DFT results

GW (G0W0@HSE06) run on Ag2GaInTe4 (space group I-4), at 8 GPa finished: calculated minimum direct band gap = 1.795 eV [measured: AgGa0.5In0.5Te2 (alloy, I-42d): band gap = 1.16 eV (film, 295 K, optical absorption edge)]
HSE06+D3(BJ) run on Ga2Se3TeTl2 (space group R3m), +0.8% biaxial strain in the (0001) plane finished: calculated minimum direct band gap = 0.395 eV, E(ε) − E(0) = 0.976 meV atom⁻¹, average in-plane normal stress (+ tensile, − compressive) = 0.702 GPa
DSH run on 21R-CSi, +1.2% uniaxial strain along [1-100] finished: calculated minimum direct band gap = 4.173 eV [measured: unstrained CSi (3C, F-43m): smallest direct gap = 6.0 eV (298 K)]
HSE06 hybrid DFT run on Rb3KBe2Pb2 (space group Pm) finished: calculated minimum direct band gap = 0.693 eV
HSE06 hybrid DFT run on PbSSeSn (space group R3m) finished: calculated minimum direct band gap = 0.257 eV
r2SCAN meta-GGA run on F2IK (space group P63/mmc), -3% biaxial strain in the (10-10) plane finished: calculated minimum direct band gap = 2.096 eV
HLE16 run on CoIrSi2V2 (space group P-4m2), +1% uniaxial strain along [110] (remark: doubtful: the gap is so narrow that the bands may be crossed or inverted) finished: calculated minimum direct band gap = 0.150 eV
HSE06 hybrid DFT run on As2LaLi3 (space group P-3m1) finished: calculated minimum direct band gap = 1.363 eV
CAM-B3LYP+SOC run on KLaO6Ti2 (space group C2/m), +1% uniaxial strain along [010] finished: calculated minimum direct band gap = 8.259 eV
vdW-DF-C09 run on AlCl6Y (space group C2), +2% biaxial strain in the (001) plane finished: calculated minimum direct band gap = 4.321 eV
HSE06 hybrid DFT run on rhombohedral LaAlO3 (space group R-3c) finished: calculated minimum direct band gap = 5.371 eV, median energy of optical excitations = 10.69 eV [measured: band gap = 5.6 eV (single crystal, optical measurement)]
DD-PBE0 run on MgRb2Se4Th (space group P2/m) finished: calculated minimum direct band gap = 3.146 eV
DD-r2SCANH run on RaMgSbH (space group P3m1) finished: calculated minimum direct band gap = 3.057 eV
HSE06+D3(BJ) run on MoSe7TeW3 (space group P3m1) finished: calculated minimum direct band gap = 1.759 eV
DD-r2SCANH run on S2Sn (space group Fd-3m), +3.6% shear strain between [001] and [110] finished: calculated minimum direct band gap = 2.367 eV [measured: unstrained S2Sn (CdI2 type, P-3m1): smallest direct gap = 2.88 eV (single crystal, forbidden direct transitions, optical absorption)]
HISS+SOC run on BeTe3Zn2 (space group P3m1) finished: calculated minimum direct band gap = 2.805 eV
HSE06 hybrid DFT run on rhombohedral AlBiO3 finished: calculated minimum direct band gap = 4.135 eV
HSE06 hybrid DFT run on Zn3Al2S5Se (space group R3), +3% biaxial strain in the (0001) plane finished: calculated minimum direct band gap = 3.166 eV, median energy of optical excitations = 7.580 eV, E(ε) − E(0) = 10.85 meV atom⁻¹, average in-plane normal stress (+ tensile, − compressive) = 2.751 GPa
GW (G0W0@r2SCAN) run on Ba2BiBr (space group R-3m) finished: calculated minimum direct band gap = 1.956 eV
HSE06 hybrid DFT run on InGa6P7 (space group R3m) finished: calculated minimum direct band gap = 2.042 eV
DD-r2SCANH run on I6Na2RbTl3 (space group C2/m) finished: calculated minimum direct band gap = 4.436 eV
HSE06 hybrid DFT run on MgC2 (space group P42/mnm), +0.8% biaxial strain in the (110) plane finished: calculated minimum direct band gap = 4.071 eV
MS1 run on ZrSSe (space group P3m1), +1% biaxial strain in the (0001) plane finished: calculated minimum direct band gap = 1.551 eV
TASK run on PbSSe3Zn3 (space group Cm), on the lattice of HgZn3SSe3 finished: calculated minimum direct band gap = 2.787 eV
B3PW91 run on BaCdBiF (space group P4/nmm) finished: calculated minimum direct band gap = 1.196 eV
HSEsol run on Cu2MoSe4 (space group P-42m), freestanding sheet, 2 layers finished: calculated minimum direct band gap = 1.792 eV
DD-RSH-CAM run on MoN3Sc (space group Ama2), +4.5% biaxial strain in the (100) plane, other dimensions held finished: calculated minimum direct band gap = 2.555 eV
LMBJ run on Au2CaGeSe2Te2 (space group C2), on the lattice of Au2CaSiSe2Te2 (remark: doubtful: the gap is so narrow that the bands may be crossed or inverted) finished: calculated minimum direct band gap = 0.031 eV
r2SCAN+rVV10 run on C4H10N4O2 (space group P-1) finished: calculated minimum direct band gap = 5.472 eV
GW (G0W0@r2SCAN) run on Pb3S4Sn (space group R-3m), at 2 GPa finished: calculated minimum direct band gap = 0.399 eV
r2SCAN50 run on MgZnIn4Se8 (space group R3m) finished: calculated minimum direct band gap = 3.246 eV
mTASK run on O6SrTeZr (space group P312) finished: calculated minimum direct band gap = 4.715 eV